Simulation summary

At the r²SCAN level, Mg<sub>3</sub>B<sub>7</sub>O<sub>13</sub>F boracite (at 300 K) shows a lattice thermal conductivity (a) of 15 W/(m K), a lattice thermal conductivity (b) of 15 W/(m K) and a lattice thermal conductivity (c) of 16 W/(m K). According to r²SCAN+rVV10, monoclinic Nb<sub>2</sub>SiTe<sub>4</sub> (P2/m) has a mean Bader charge (Nb) of 1.11 e, a mean Bader charge (Si) of -0.14 e and a mean Bader charge (Te) of -0.52 e. According to CHGNet 0.3.0 (machine-learned potential), rhombohedral CoNi intermetallic (R-3m) has a lowest optical phonon at the zone centre (negative if imaginary) of 90.37 cm⁻¹. According to HSE06, the triclinic BiYCaSrO<sub>6</sub>(010) surface (P-1) (O-terminated, with O and SrO beneath, from the bulk band edges) has a surface ionization energy of 7.34 eV. At the r²SCAN level, CaY2Co (C2/m) shows an elastic constant (C46) of -1.1 GPa. According to r²SCAN, tetragonal YPt<sub>5</sub>Al<sub>2</sub> intermetallic (I4/mmm) has an electron phonon coupling lambda of 0.16, a three lowest branches share of lambda of 28 %, a superconducting temperature of 0.00 K, a superconducting temperature anisotropic of 0.00 K, a Sommerfeld coefficient with phonon enhancement of 4.3 mJ/(K² mol of formula units) and a states of both spins at Fermi level of 0.20 per eV per atom. At the r²SCAN level, orthorhombic Ag<sub>3</sub>ClF<sub>2</sub> (Pmmn) shows an energy above hull of 3 meV/atom, a cohesive energy of 2.93 eV/atom and a density of 6.61 g/cm³. According to WC, tetragonal Ni<sub>2</sub>CuGa intermetallic (P4/mmm) (+2.25% shear strain between [110] and [001]) has a density of states within about 0.2 eV of the Fermi level of 0.314 states/eV per atom. According to r²SCAN with HSE06 band edges, $\mathrm{Sb_{Te}}$ in Sc(TeO$_3$)F (Pnna) has a transition level above valence band (0/-1) of 1.77 eV and a transition level below conduction band (0/-1) of 2.83 eV. At the PBEsol level, a v<sub>S</sub><sup>×</sup> center (4-fold site) in monoclinic potassium gold sulfide KAuS<sub>3</sub> (C2/c) (30-atom cell, from the pure elements) shows a formation energy of 0.40 eV. At the LDA level, FeAl (Imma) shows a density of states within about 0.2 eV of the Fermi level of 0.909 states/eV per atom, a mean Fermi velocity of 2.664 10⁵ m/s, a spin polarisation near the Fermi level of -41.93 % and a largest spin moment on one atom of 1.756 μB. In experiments on FeAl (Pm-3m), the ordered moment is 0 μB (for Fe). At the PBEsol level, cubic ScMnIr<sub>4</sub> intermetallic (F-43m) (remark: not the ground state) shows a magnetic moment of 0.79 μB/atom. At the r²SCAN+rVV10 level, the TiN (100)/PdS<sub>2</sub> monolayer contact shows a unrelaxed work of separation of 1.12 J/m², a spacing of 2.66 Å, a work function of the contact of 2.87 eV and a change of vacuum level on adding the sheet of 1.52 eV. According to r²SCAN, hexagonal TlGe<sub>3</sub>TaO<sub>9</sub> (P-6c2) has a field gradient Vzz (Tl) of 6.92 ×10²¹ V/m², a field gradient's asymmetry (Tl) of 0.00, a field gradient Vzz (Ge) of 4.86 ×10²¹ V/m², a field gradient's asymmetry (Ge) of 0.35, a quadrupole coupling size (Ge) of 23.0 MHz and a highest NQR line (Ge) of 3.80 MHz. At the HSE06, corrected for spin-orbit coupling level, trigonal strontium bismuth oxide SrBi<sub>2</sub>O<sub>6</sub> (P-31m) shows a formation energy of -1.21 eV/atom. According to r²SCAN, monoclinic rubidium thallium indium oxide Rb<sub>3</sub>TlIn<sub>2</sub>O<sub>6</sub> (C2/m) has a rms displacement along one axis at 0 K (Rb) of 0.045 Å, a rms displacement along one axis at 0 K (Tl) of 0.030 Å, a rms displacement along one axis at 0 K (In) of 0.034 Å and a rms displacement along one axis at 0 K (O) of 0.058 Å.